The measured first electron affinity of tin is 107 kJ/mol. What is the first electron affinity of antimony? It is 101 kJ/mol. For tellurium, the first electron affinity is 190 kJ/mol. Iodine has a first electron affinity of 295 kJ/mol.